When TcOCl$_2$ [C2/m, monoclinic] is calculated with r2SCAN+rVV10, the electric field gradient V$_{zz}$ at Tc is -21.5 ×10²¹ V/m², the EFG asymmetry parameter η at the Tc site is 0.05, the modulus of the technetium nuclear quadrupole coupling e²Qq/h is 66.9 MHz, the highest nuclear quadrupole resonance frequency of technetium is 11.2 MHz, the electric field gradient V$_{zz}$ at O is -0.21 ×10²¹ V/m² and the EFG asymmetry parameter η at the O site is 0.40.

We ran DFT-r2SCAN on Ba$_2$EuBiO$_6$ [P$\bar{1}$, triclinic] and found that its distance to the convex hull is 0.0 meV atom⁻¹, its cohesive energy is 5.03 eV atom⁻¹, its mass density is 7.47 g/cm^3 and its SOC-corrected formation energy is -2.436 eV atom⁻¹.

When GdBiO$_2$S [P3m1, trigonal] is calculated with DFT-HSE06, the calculated bandgap is 3.35 eV.

When Hf2ZrCrN4 [Pmmm] is calculated with HSE12s, the D(E) averaged from about 0.2 eV below to about 0.2 eV above E$_F$ is 0.225 states/eV per atom, the spin polarisation near the Fermi level is -1.18 %, the polycrystalline shear modulus in the Voigt-Reuss-Hill approximation is 181.1 GPa, the modulus of elasticity (Hill average) is 439.4 GPa, the largest on-site spin moment is 3.027 μ_B and the polycrystalline Poisson's ratio ν (Hill average) is 0.213.

When L10 NiFe (shear strain of +6.75% between the [001] and [110] directions) is calculated with HSE12s, the calculated bandgap is 0.00 eV.

When HfTi$_2$N$_4$ [Cmcm, orthorhombic] is calculated with HSE06 + spin-orbit coupling, the intrinsic S$_{aa}$(300 K) is -64 μV K⁻¹, the intrinsic S$_{aa}$(600 K) is -88 μV K⁻¹, the intrinsic S$_{aa}$(900 K) is -93 μV K⁻¹, the S$_b$ (undoped, 300 K) is -13 μV K⁻¹, the S$_b$ (undoped, 600 K) is -19 μV K⁻¹ and the S$_b$ (undoped, 900 K) is -18 μV K⁻¹.

When wolframite-type MgMoO$_4$ (-3.6% equibiaxial strain in (001), other strain components zero) is calculated with DFT-r2SCAN, the minimum optical phonon frequency ω$_{min}$ at the Γ point (imaginary modes negative) is 131.0 1/cm, the average electronic part of the relative permittivity is 4.671 and the orientationally averaged refractive index in the long-wavelength limit is 2.161. Experiment gives unstrained MgMoO4 (C2/m) a refractive index of 1.84 (powder, at 589 nm, greatest principal value, grain immersion in white light).

We ran DFT-r2SCAN on Mg$_2$SnSiN$_4$ [I$\bar{4}$2m, tetragonal] and found that its electron–LO-phonon coupling constant α$_e$ is 0.574, its electron polaron binding energy is 52 meV, its electron polaron mass is 0.29 m_0, its hole Fröhlich parameter α$_h$ is 1.63, its E$_b$ (hole polaron) is 149 meV and its h⁺ polaron eff. mass is 2.5 m_0.